DFT results

With DFT (r2SCAN), we obtain for schaurteite (Ca3Ge(SO4)2(OH)6·3H2O) a vibrational entropy (50 K) of 32 J/(mol K), a vibrational entropy (100 K) of 122 J/(mol K), a vibrational entropy (200 K) of 318 J/(mol K), a vibrational entropy (298 K) of 494 J/(mol K), a vibrational entropy (600 K) of 896 J/(mol K) and a vibrational entropy (1000 K) of 1253 J/(mol K).
Calculations on Sr5Ga2Al3Sn (P-6m2) with DFT (r2SCAN) yield an energy above hull of 0.0 meV/atom, a cohesive energy of 3.13 eV/atom, a states at Fermi level of 0.37 per eV per atom, an unenhanced Sommerfeld coefficient of 9.6 mJ/(mol K²), a density of 4.18 g/cm³ and a formation energy with spin-orbit coupling of -0.520 eV/atom.
Calculations on CaPd6Sn (P-6m2) with DFT (r2SCAN) yield an energy above hull of 36 meV/atom, a cohesive energy of 4.24 eV/atom, a states at Fermi level of 0.26 per eV per atom, an unenhanced Sommerfeld coefficient of 4.88 mJ/(mol K²), a density of 10.03 g/cm³ and a formation energy with spin-orbit coupling of -0.494 eV/atom.
Calculations on PuFeGeH2 (Cmcm) with DFT (r2SCAN) yield an energy above hull of 44 meV/atom, a cohesive energy of 3.72 eV/atom, a states at Fermi level of 0.48 per eV per atom, an unenhanced Sommerfeld coefficient of 5.60 mJ/(mol K²), a density of 10.31 g/cm³ and a formation energy with spin-orbit coupling of -0.423 eV/atom.
Calculations on Bi2GeSe4 (R3m) with r2SCAN+rVV10 yield a vibrational entropy (50 K) of 55.3 J/(mol K), a vibrational entropy (100 K) of 135.8 J/(mol K), a vibrational entropy (200 K) of 243.6 J/(mol K), a vibrational entropy (298 K) of 310.1 J/(mol K), a vibrational entropy (600 K) of 430.5 J/(mol K) and a vibrational entropy (1000 K) of 519.4 J/(mol K).
Calculations on EuIBr (Pnma) with r2SCAN+rVV10 yield an isochoric heat capacity (50 K) of 46.5 J/(mol K), an isochoric heat capacity (100 K) of 65.4 J/(mol K), an isochoric heat capacity (200 K) of 72.3 J/(mol K), an isochoric heat capacity (298 K) of 73.8 J/(mol K), an isochoric heat capacity (600 K) of 74.4 J/(mol K) and an isochoric heat capacity (1000 K) of 74.7 J/(mol K).
Calculations on RhSbP (P21/c) with DFT (r2SCAN) yield an isochoric heat capacity (50 K) of 12.9 J/(mol K), an isochoric heat capacity (100 K) of 36.6 J/(mol K), an isochoric heat capacity (200 K) of 59.4 J/(mol K), an isochoric heat capacity (298 K) of 66.9 J/(mol K), an isochoric heat capacity (600 K) of 72.6 J/(mol K) and an isochoric heat capacity (1000 K) of 74.1 J/(mol K).
Calculations on the Mg-Rh-Ga compound MgRhGa2 (Cmcm) with DFT (r2SCAN) yield an energy above hull of 44 meV/atom, a cohesive energy of 3.74 eV/atom, a states at Fermi level of 0.34 per eV per atom, an unenhanced Sommerfeld coefficient of 3.24 mJ/(mol K²) and a density of 7.01 g/cm³.
Calculations on the Pd-Pt-Zn compound PdPt3Zn4 (I4/mmm) with DFT (r2SCAN) yield an energy above hull of 1 meV/atom, a cohesive energy of 4.01 eV/atom, a states at Fermi level of 0.19 per eV per atom, an unenhanced Sommerfeld coefficient of 3.60 mJ/(mol K²), a density of 14.05 g/cm³ and a formation energy with spin-orbit coupling of -0.605 eV/atom.
With r2SCAN, harmonic, at constant volume, we obtain for Th3P4-type La3Se4 a harmonic heat capacity at 298 K by r2SCAN of 170.1 J/(mol K).
Calculations on yttrium copper sulfide (YCuS2) (P3m1) with DFT (r2SCAN) yield an isochoric heat capacity (50 K) of 26.0 J/(mol K), an isochoric heat capacity (100 K) of 57.2 J/(mol K), an isochoric heat capacity (200 K) of 84.0 J/(mol K), an isochoric heat capacity (298 K) of 92.0 J/(mol K), an isochoric heat capacity (600 K) of 97.6 J/(mol K) and an isochoric heat capacity (1000 K) of 99.2 J/(mol K).
With DFT (r2SCAN), we obtain for the Sc-Cu compound ScCu5 (F-43m) an energy above hull of 0.0 meV/atom, a cohesive energy of 4.08 eV/atom, a states at Fermi level of 0.58 per eV per atom, an unenhanced Sommerfeld coefficient of 8.28 mJ/(mol K²) and a density of 7.61 g/cm³.
With PBEsol+DMFT, we obtain for magnesium nickel arsenide (MgNi4As2) (P4_2/mnm) an electronic heat capacity coefficient γ of 12.866 mJ/(mol K²).
With DFT (r2SCAN), we obtain for the Ca-Pt-Ag compound Ca5Pt2Ag2 (Cmce) an energy above hull of 37 meV/atom, a cohesive energy of 3.66 eV/atom, a states at Fermi level of 0.50 per eV per atom, an unenhanced Sommerfeld coefficient of 10.53 mJ/(mol K²), a density of 5.75 g/cm³ and a formation energy with spin-orbit coupling of -0.580 eV/atom.
With r2SCAN+rVV10, we obtain for Nb2O5–Ta2O5 glass (72 mol% Nb2O5, 28 mol% Ta2O5) (remark: a learned potential made the glass; the cells have voids) a vibrational entropy at 300 K of 2.41 k_B per atom and a zero-point energy of 71.5 meV/atom.
Calculations on glassy Ni45Hf31P24 (at.%) with DFT (r2SCAN) (remark: a learned potential made the glass) yield a vibrational entropy at 300 K of 3.85 k_B per atom and a zero-point energy of 36.1 meV/atom.
Calculations on magnesite (MgCO3) (R-3c) (at 10 GPa) with DFT (r2SCAN) yield a lowest optical phonon at the zone centre (negative if imaginary) of 235.4 cm⁻¹, a mean linear thermal expansion coefficient at 300 K of 6.790 10⁻⁶/K, a mean Grüneisen parameter at 300 K of 1.196, a heat capacity at constant pressure at 300 K of 71.55 J/(mol K) and an entropy at 298.15 K of 56.00 J/(mol K). As measured, MgCO3 (R-3c) at ambient pressure has a Grüneisen parameter of 1.35 (single crystal, 298 K, thermodynamic, with Hill average bulk modulus) and a heat capacity of 75.5 J/(mol K) (298.15 K, evaluated table of thermochemical data). As measured, MgCO3 (calcite type, R-3c) at ambient pressure has a linear thermal expansion coefficient of 11 10⁻⁶/K (mean, one-third of volume expansion). As measured, MgCO3 (magnesite, R-3c) at ambient pressure has a standard entropy of 65.7 J/(mol K) (298.15 K).
Calculations on the La-Ni-Sn compound La2Ni2Sn (Immm) with PBEsol+DMFT yield an electronic heat capacity coefficient γ of 8.170 mJ/(mol K²).
With PBEsol+DMFT, we obtain for a two-dimensional (2D) nanosheet of Ca3Cu2O4Br2 (I4/mmm) (2 layers) an electronic heat capacity coefficient γ of 14.71 mJ/(mol K²).
With DFT (r2SCAN), we obtain for magnesium cadmium sulfide (MgCd2S3) (P-3m1) an entropy at 298.15 K of 202.02 J/(mol K).
Calculations on tantalum nickel boride (Ta3NiB3) (Cmcm) with DFT (r2SCAN) yield an energy above hull of 20 meV/atom, a cohesive energy of 7.50 eV/atom, a states at Fermi level of 0.47 per eV per atom, an unenhanced Sommerfeld coefficient of 7.70 mJ/(mol K²), a density of 13.59 g/cm³ and a formation energy with spin-orbit coupling of -0.774 eV/atom.
With r2SCAN+rVV10, we obtain for ordered Cs0.5Li0.5Cl (C2/c) a vibrational entropy (50 K) of 15.2 J/(mol K), a vibrational entropy (100 K) of 34.2 J/(mol K), a vibrational entropy (200 K) of 60.6 J/(mol K), a vibrational entropy (298 K) of 78.4 J/(mol K), a vibrational entropy (600 K) of 111.6 J/(mol K) and a vibrational entropy (1000 K) of 136.8 J/(mol K).
Calculations on hafnium zinc nitride (Hf6Zn6N) (Fd-3m) with DFT (r2SCAN) yield an energy above hull of 0.0 meV/atom, a cohesive energy of 4.54 eV/atom, a states at Fermi level of 0.80 per eV per atom, an unenhanced Sommerfeld coefficient of 24.6 mJ/(mol K²), a density of 11.64 g/cm³ and a formation energy with spin-orbit coupling of -0.553 eV/atom.
Calculations on L12 TiIr3 (Pm-3m) with DFT (r2SCAN) yield a vibrational entropy (50 K) of 9.2 J/(mol K), a vibrational entropy (100 K) of 40.4 J/(mol K), a vibrational entropy (200 K) of 94.4 J/(mol K), a vibrational entropy (298 K) of 131.2 J/(mol K), a vibrational entropy (600 K) of 198.8 J/(mol K) and a vibrational entropy (1000 K) of 249.2 J/(mol K).
With r2SCAN, harmonic, we obtain for BaGeN2 (Pbca) a ratio of the lowest phonon gap's upper edge to its lower (1 if there is no gap) by r2SCAN of 1.24, a zero-point energy by r2SCAN of 60.6 meV per atom and a vibrational entropy at 298 K by r2SCAN of 97.2 J/(mol K).
Calculations on W (Pm-3n) with DFT (r2SCAN) yield a volume at 300 K of 16.21 Å³/atom, a density at 300 K of 18.83 g/cm³, a static bulk modulus of 315 GPa, a bulk modulus at 0 K of 313 GPa, a bulk modulus at 300 K of 310 GPa and a heat capacity at constant pressure at 300 K of 24.1 J/(mol K). As measured, it has a volume of 16.42 Å³/atom (diffraction) and a density of 19 g/cm³ (β-W (A15), X-ray density from lattice constant). As measured, W (bcc, Im-3m) has a bulk modulus of 308 GPa (earlier compression experiment) and a heat capacity of 24.6 J/(mol K) (293 K).
With r2SCAN+rVV10, we obtain for IrCl4F6 (P2_1/c) an energy above hull of 3 meV/atom, a cohesive energy of 2.77 eV/atom, a states at Fermi level of 0.30 per eV per atom, an unenhanced Sommerfeld coefficient of 7.9 mJ/(mol K²), a density of 3.73 g/cm³ and a formation energy with spin-orbit coupling of -1.131 eV/atom.
With DFT (r2SCAN), we obtain for the Ca-Ni-Zn compound CaNi2Zn10 (Fmmm) an energy above hull of 47 meV/atom, a cohesive energy of 2.21 eV/atom, a states at Fermi level of 0.37 per eV per atom, an unenhanced Sommerfeld coefficient of 11.4 mJ/(mol K²) and a density of 7.09 g/cm³.
With DFT (r2SCAN), we obtain for zirconium iron silicide (Zr6FeSi2) (P-62m) an energy above hull of 101 meV/atom, a cohesive energy of 5.83 eV/atom, a states at Fermi level of 0.94 per eV per atom, an unenhanced Sommerfeld coefficient of 19.89 mJ/(mol K²) and a density of 6.24 g/cm³.
With DFT (r2SCAN), we obtain for gadolinium scandium silicide (GdScSi) (I4/mmm) an isochoric heat capacity (50 K) of 21.3 J/(mol K), an isochoric heat capacity (100 K) of 46.2 J/(mol K), an isochoric heat capacity (200 K) of 65.1 J/(mol K), an isochoric heat capacity (298 K) of 70.2 J/(mol K), an isochoric heat capacity (600 K) of 73.5 J/(mol K) and an isochoric heat capacity (1000 K) of 74.4 J/(mol K).
With DFT (r2SCAN), we obtain for the Sc-Cu-Ga compound Sc3Cu2Ga9 (Immm) an energy above hull of 26 meV/atom, a cohesive energy of 3.68 eV/atom, a states at Fermi level of 0.38 per eV per atom, an unenhanced Sommerfeld coefficient of 12.6 mJ/(mol K²) and a density of 6.43 g/cm³.
Calculations on RbPaO3 (Pm-3m) with r2SCAN, harmonic, at constant volume yield a harmonic heat capacity at 298 K by r2SCAN of 109.5 J/(mol K).